Q: What does DD-r²SCANH with spin-orbit coupling give for GaInSe₂S in Cmc2₁?
A: The calculated band gap is 2.08 eV.

Q: What does r2SCAN give for Ca2Ge3O8 in C2/m (at 600 K)?
A: The lattice thermal conductivity is 3.9 W/(m K), the isotopically pure lattice thermal conductivity is 3.9 W/(m K), the lattice thermal conductivity in 100 nm grains is 3.1 W/(m K), the lattice thermal diffusivity is 1.2 mm²/s, the isochoric heat capacity is 3.26 MJ/(m³ K) and the heat capacity weighted anharmonic linewidth percent of frequency is 5.5.

Q: What does r²SCAN+U give for NaCl-type cerium monoxide?
A: The shear modulus is 70.3 GPa, the Young's modulus is 179 GPa, the Poisson ratio is 0.27, the density is 7.99 g/cm³, the hydrostatic bulk modulus is 132 GPa and the universal anisotropy index is 0.62.
As measured, it has a density of 7.9 g/cm³.

Task: estimate the SevenNet-0 (machine-learned potential) result for Fe₆BGe₂ in P6̄2m.
Answer: shear modulus (Hill average) 54.43 GPa, Young's modulus (Hill average) 147.2 GPa, elastic constant C11 206.4 GPa, elastic constant C12 130.1 GPa, elastic constant C13 139.9 GPa and elastic constant C33 285.6 GPa

Q: What does r²SCAN + SOC give for p-type transport in Ca₂Se₃O₈ in P1̄ (remark: The holes are so heavy that they may hop rather than move in bands, which the calculation assumes)?
A: The Seebeck coefficient at 300 K (doping 1e+18 per cm³) is 726 μV/K, the Seebeck coefficient at 300 K (doping 1e+19 per cm³) is 527 μV/K, the Seebeck coefficient at 300 K (doping 1e+20 per cm³) is 329 μV/K and the Seebeck coefficient at 300 K (doping 1e+21 per cm³) is 131 μV/K.

Task: estimate the r²SCAN+rVV10 with HSE06 band edges result for orthorhombic Rb₂P₃(001) deposited on tetragonal TeO₂(101).
Answer: valence offset (film less substrate) 3.59 eV and conduction offset (film less substrate) 0.823 eV

Task: estimate the r²SCAN with HSE06 band edges result for a Zn(Al) center in corundum (alumina) (growth conditions most conducive to defect formation) (remark: further charges may be stable).
Answer: formation energy with Fermi level in mid gap 0.25 eV

Q: What does r2SCAN give for NbLi₈O₆ in P1̄ (evaluated at temperature T = 300 K)?
A: The frequency below which heat is carried in 100 nm grains (50%) is 99 cm-1 and the frequency below which heat is carried in 100 nm grains (90%) is 335 cm-1.

Q: What does r²SCAN+rVV10 give for Cs2RbAgCl4 in Cmcm?
A: The field gradient Vzz (Cs) is -7.16 ×10²¹ V/m², the field gradient's asymmetry (Cs) is 0.70, the quadrupole coupling size (Cs) is 0.594 MHz, the highest NQR line (Cs) is 0.121 MHz, the field gradient Vzz (Rb) is -2.15 ×10²¹ V/m² and the field gradient's asymmetry (Rb) is 0.32.

Q: What does PBEsol give for Hf₂S₃(010) in C2/m (t_film = 15.9 Å)?
A: The density of states within about 0.2 eV of the Fermi level is 0.387 states/eV per atom.

Q: What does r²SCAN+U shifted to the HSE06 gap give for CoNb₂O₆ (cobalt niobate) in Pbcn?
A: The onset of direct absorption at 1 per μm is 3.86 eV, the calculated onset above band gap is 0.22 eV, the onset of direct absorption at 10 per μm is 4.27 eV, the direct absorption at 589 nm is 0.00 per μm and the efficiency of an ideal solar cell 0.5 μm thick by direct absorption is 0.3 %.

Q: What does TPSSh give for SrHfO3 in Cmcm (+2% biaxial strain in the (001) plane, other dimensions held)?
A: The calculated smallest direct gap is 4.960 eV.
Experiment gives SrHfO3 (Pnma) a band gap of 6.1 eV (film, spectroscopic ellipsometry).

Q: What does r²SCAN + SOC give for ZnSrSbF in P4/nmm (remark: The undoped crystal's own electrons and holes change the coefficient by 10 μV/K or more up to 10¹⁹ per cm³ at 300 K, up to 10²⁰ at 600 K and up to 10²⁰ at 900 K, and the second set's often at heavier doping and lower temperature too. Those values, of which some even have their sign reversed, hang on the gap, and on giving electrons and holes the same relaxation time. r2SCAN usually makes a gap too narrow. HSE06 gives these bands a gap of 0.35 eV)?
A: The undoped conductivity over relaxation time (300 K) is 2.5 ×10¹⁸ per Ω m s, the undoped conductivity over relaxation time (600 K) is 5.7 ×10¹⁸ per Ω m s and the undoped conductivity over relaxation time (900 K) is 9.4 ×10¹⁸ per Ω m s.

Task: estimate the r²SCAN+rVV10 result for Ga₂CaTe₄ in Cccm (evaluated at temperature T = 300 K).
Answer: median free path (heat carriers) 21 nm, median speed (heat carriers) 1.8 km/s and median lifetime (heat carriers) 11 ps

Q: What does r2SCAN give for AlMgSc₂ in P4/mmm?
A: The absorption of a small sphere in water (400 to 700 nm) is 18 μm²/μm³ and the absorption of a small sphere in water (700 to 1350 nm) is 4.2 μm²/μm³.

Q: What does r2SCAN give for the (40-1) surface of NiCr2Se4 in C2/m (ending in half a plane of Ni over Se, from the bulk band edges)?
A: The surface electron affinity is 4.88 eV.